First-principles data

Formula	Space group	System	measured	Method	Remark	Result
Pb4SnSSe4	C2/m, #12	-	-	HSE06	-	atomic volume 28.4 Å3/atom
BiInS2	P2, #3	-	-	r2SCAN+rVV10	-	ratio of absorption cross-section to particle volume for a small sphere suspended in water at wavelengths of 400 to 700 nm 18 μm²/μm³; ratio of absorption cross-section to particle volume for a small sphere suspended in water at wavelengths of 700 to 1350 nm 11 μm²/μm³
K3CdCr2Cl9	P-3m1, #164	-	-	r2SCAN+U+rVV10	-	formation enthalpy -1.69 eV per atom
Hf2Mo	Cmcm, #63	uniaxial [010] strain of -1%	-	MACE-MPA-0 (machine-learned potential)	-	lowest zone-centre optic mode frequency (negative when imaginary) 70.24 1/cm
aluminate sodalite Ca4Al6O12Te	-	calculated at 600 K	-	r2SCAN	-	lattice thermal conductivity κL 1.6 W m-1 K-1; isotopically pure lattice thermal conductivity 1.7 W m-1 K-1; polycrystalline lattice thermal conductivity (100 nm grain size) 1.5 W m-1 K-1; lattice heat diffusivity 0.73 mm²/s; isochoric heat capacity Cv 2.23 MJ/(m³ K); heat-capacity-weighted mean anharmonic linewidth relative to frequency (%) 7.1
KEr(SO4)2	P21/c, #14	(010) surface, terminated by O over K, from the bulk band edges	-	HSE06	4f levels left out	surface electron affinity (EA) -0.03 eV
Ra2GeF8	C2/m, #12	-	-	r2SCAN	-	atomic volume 16.3 Å3/atom
C7H11N3O	P21/m, #11	-	-	r2SCAN+rVV10	-	hole effective mass along the b axis 4.2 m0
ordered Cs0.5K0.5TlCl2	P2/m, #10	-	-	r2SCAN+rVV10	-	ΔE_hull 49 meV/atom; energy of cohesion 3.17 eV per atom; mass density 4.39 g/cm^3; formation energy with SOC -1.671 eV per atom
Cu2TeBr	P4mm, #99	-	-	r2SCAN+rVV10	-	formation enthalpy -0.20 eV per atom
Gd5Sb3	P63/mcm, #193	-	-	r2SCAN+rVV10	-	average partial charge on gadolinium by Bader partitioning 1.12 e; average partial charge on antimony by Bader partitioning -1.87 e
ordered PbSe0.5Te0.5	R3m, #160	(11-20) surface, 6.5 Å thick film	-	PBEsol	-	VBM depth below vacuum 4.54 eV
LiAc4CuO8	Cmmm, #65	-	-	r2SCAN	-	shear modulus G 49.6 GPa; Young's modulus E 130 GPa; Poisson's ratio 0.31; mass density 8.26 g/cm^3; bulk modulus 114 GPa; elastic anisotropy index Aᵁ 0.91
Ni2PtSe6	C2/m, #12	-	-	r2SCAN+rVV10	-	mean Bader basin volume V_Bader of Ni 10.6 Å3; mean Bader basin volume V_Bader of Pt 17.6 Å3; mean Bader basin volume V_Bader of Se 22.0 Å3
KP	P212121	-	-	r2SCAN	-	na 2.798; refractive index for polarisation parallel to the b-axis 2.162; refractive index for light polarized along the c axis 2.151
SrNiGe3	I4mm, #107	-	-	r2SCAN	-	bulk modulus 83 GPa
zircon-type LuVO4	I41/amd, #141	substitutional F impurity at the O site (F_O), at the allowed chemical potentials that minimize its formation energy	-	r2SCAN with HSE06 band edges	further charges may be stable	energy of formation for net charge +1 with the electron chemical potential at the VBM -2.26 eV; energy of formation for net charge 0 with the electron chemical potential at the VBM 1.21 eV
K3NaCu2As2	Pm	-	-	r2SCAN+D3(BJ)	-	calculated band gap 1.18 eV
Sb4SSe5	C2/m	-3.6% biaxial strain in the (001) plane	-	r2SCAN	-	a-axis length 17.73 Å; unit cell dimension b 3.904 Å; cell parameter along the c axis 8.231 Å; mass density 5.444 g/cm^3; average nearest-neighbour interatomic distance 2.668 Å; minimum first-shell distance around Se 2.576 Å
MnFeCrO4	P4122, #91	-	-	r2SCAN+U	-	electron effective mass me* along the c direction 10 m0
SrPd5P3	Cmcm, #63	-	-	r2SCAN	-	PDOS(EF) of strontium 4d orbitals per eV per atom of Sr 0.21; PDOS(EF) of palladium 4d orbitals per eV per atom of Pd 0.27; PDOS(EF) of phosphorus 3p orbitals per eV per atom of P 0.40
Ba5SnTe6	C2/m, #12	Sn antisite on the Te site (Sn_Te), Wyckoff 4i, at 0.26 0 0.74 in direct coordinates	-	DD-RSH-CAM	further charges may be stable	(-1/-2) CTL above the VBM 1.82 eV; (-1/-2) CTL below the CBM 0.73 eV
rhombohedral perovskite LaAlO3	-	-	band gap 5.6 eV (single crystal, optical measurement)	GW (G0W0@r2SCAN)	-	calculated direct gap Eg^dir 6.16 eV; quasiparticle weight at the valence band maximum 0.78; QP renormalization factor Z_CBM 0.83; calculated E_gap with SO coupling 6.05 eV; calculated Eg^dir (with SOC) 6.12 eV
Si	-	Bi substitutional complexed with a Ga substitutional (Bi_Si–Ga_Si)	-	HSE06	-	E_bind (EF at the VBM, > 0 is attractive) 0.67 eV; E_bind (EF at midgap, > 0 is attractive) 0.67 eV; E_bind (EF at the CBM, > 0 is attractive) 0.63 eV; E_bind (neutral pair from neutral constituents, > 0 is attractive) 1.77 eV